DFT results

Within GGA-PBEsol, Sr2GaNbO6 (Fm-3m) is found to have a ΔE_f of -2.8 eV per atom. La2GaSi2 (Immm) was studied in r²SCAN, where its lanthanum electric field gradient (V_zz) equals 8.99 ×10²¹ V/m², its La-site field-gradient asymmetry parameter equals 0.43, its abs(C_Q) for La equals 44.8 MHz, its highest-frequency La NQR line equals 9.41 MHz, its gallium electric field gradient (V_zz) equals -8.42 ×10²¹ V/m² and its Ga-site field-gradient asymmetry parameter equals 0.02. A sulfur vacancy (V_S) in CuInSiS4 (I-4) was studied in r²SCAN with HSE06 band edges, where its charge-state transition level (0/+2) referenced to the VBM equals 0.58 eV, its charge-state transition level (0/+2) under the CBM equals 2.13 eV, its charge-state transition level (-1/0) referenced to the VBM equals 2.48 eV and its charge-state transition level (-1/0) under the CBM equals 0.24 eV. Within BEEF-vdW, CrRuIrGa (F-43m) (remark: not the ground state) is found to have a net magnetization of 0.5 μB/atom. Within r²SCAN with HSE06 band edges, a nitrogen substitutional on oxygen (N_O) in SrAs2O6 (P-31m) is found to have a charge-state transition level (0/+1) referenced to the VBM of 1.29 eV, a charge-state transition level (0/+1) under the CBM of 4.30 eV, a charge-state transition level (-1/0) referenced to the VBM of 3.12 eV and a charge-state transition level (-1/0) under the CBM of 2.48 eV. Within r²SCAN, the Al2CS (110) surface (I-42d) (Al-terminated, with CS beneath) is found to have a filled surface-state position with respect to the VB maximum of 0.65 eV and a tensile surface stress τ averaged over in-plane directions of 0.0 N/m. Measurements on BaNd2NiO5 (Immm) find a volume of 14.70 Å³/atom (diffraction). BaNd2NiO5 (Immm) was studied in r²SCAN+U, where its V/N equals 15 Å^3/atom. Within r²SCAN with HSE06 band edges, a nitrogen vacancy (V_N) in chalcopyrite BeGeN2 is found to have an emission FWHM at room temperature for hole capture in charge state 0 of 0.54 eV. Within LDA, Mn3IrRhSe8 (Cm) (under 1 GPa) (remark: not the ground state) is found to have a N(E) within ~0.4 eV of E_F of 0.624 states/eV per atom, a DOS spin polarization near E_F of -13.44 % and a largest single-site spin moment (m_max) of 3.833 μ_B. Sb4B2O9 (P2_1) was studied in HSE06, of the electrons alone, at long wavelengths, where its real part of the refractive index equals 1.607 and its linear birefringence equals 0.299. Within r²SCAN+DMFT at 600 K with a fixed double counting, paramagnetic, V10Si6B (P-31m) is found to have a DMFT gap in the paramagnetic phase of 0.0 eV, a DMFT mass enhancement of 1.25, a γ per formula unit (DMFT) of 32.6 mJ/(mol K²), a max. local √⟨m_z²⟩ (DMFT) of 1.83 μ_B and a largest screened local moment along one axis from paramagnetic DMFT of 0.20 μ_B. A magnesium substitutional on copper (Mg_Cu) in Cu2InAlSe4 (I-42m) (defect formation energy minimized over growth conditions) was studied in r²SCAN with HSE06 band edges, where its defect formation enthalpy with the Fermi energy at midgap equals 0.26 eV. Na2HOBr (P2_1/m) was studied in HSE06+BSE, where its electron–hole binding energy of the lowest direct excitonic state equals 0.647 eV, its energy of the lowest optically active exciton equals 4.254 eV and its refractive index at 589 nm including excitonic effects equals 1.776. GeO2 (I41/amd) was studied in r²SCAN, where its energy difference ΔE with respect to the P21/c phase equals 9.25 meV atom⁻¹. Within r²SCAN+rVV10, tetragonal Pd4S (001) grown on rhombohedral Ga2O3 (01-12) (remark: this method failed a lab check: work of separation) is found to have a work of interfacial separation of 1.85 J m-2. a film of α-Pt2Si (101) on rhombohedral ZnPtF6 (01-12) was studied in r²SCAN+rVV10 with HSE06 band edges (remark: this method failed a lab check: a barrier's change between two metals on one substrate), where its E_c − E_F at the interface equals 1.37 eV and its E_F − E_v at the interface equals 2.90 eV.